First-principles data

- AgPt3O6 (Cmmm): r²SCAN (remark: metallic, and in good metals electrons carry most of the heat) bulk/shear modulus ratio 3.13, speed of longitudinal sound waves 5.22 km s⁻¹, speed of sound (transverse waves) 2.47 km s⁻¹, Debye-averaged speed of sound 2.78 km s⁻¹, θ_D 365 K, minimum phonon thermal conductivity 1.1 W m⁻¹ K⁻¹
- Ba2V2O7 (P-1): r²SCAN phonon cutoff frequency 954 cm⁻¹, maximum longitudinal phonon frequency at the Gamma point 954 cm⁻¹, first moment of the normalized phonon density of states 357 cm⁻¹, Debye temperature θ_D from the average phonon frequency 685 K, largest gap in the phonon spectrum 158 cm⁻¹, zero-point energy correction 66.4 meV atom⁻¹
- Pd2PtCuHg2 (P4mm): r²SCAN shear modulus G 42 GPa, elastic modulus (E) 115 GPa
- beta-HgS (F-43m): HSE06 with spin-orbit coupling calculated energy gap 0.34 eV [measured: HgS (F-43m): optical gap 0.54 eV (film, absorption edge from transmission and reflection)]
- C12H13NO4S (P-1): r²SCAN+rVV10 effective mass of electrons at an angle of 21° to [110] 3.7 m_e, effective mass of electrons at an angle of 3° to [111] 4.2 m_e, electron effective mass along a direction 19° from [100] 4.9 m_e
- Tl3CeSc2S6 (C2/m): r²SCAN+rVV10 shifted to the HSE06 gap calculated excess of the optical onset over the energy gap 0.62 eV, photon energy hν at the 10 per micron onset of direct absorption 4.19 eV, direct absorption coefficient at 589 nm 0.00 per μm, ideal solar cell efficiency η (thickness L = 0.5 μm, direct absorption) 8.6 %
- RbNiCr2O8 (P-3): r²SCAN+U O 2p orbital occupancy per atom 4.7, DOS-weighted average of E − E_VBM over occupied O 2p states -2.41 eV
- FeAl (Pm-3m), Mn substitutional on Al (Mn_Al), 1 in 16: EV93 density of states within about 0.4 eV of the Fermi energy 1.102 states/eV per atom, spin polarization ratio near the Fermi energy -57.34 %, total magnetic moment per cell 12.62 μ_B, maximum local spin moment 1.979 μ_B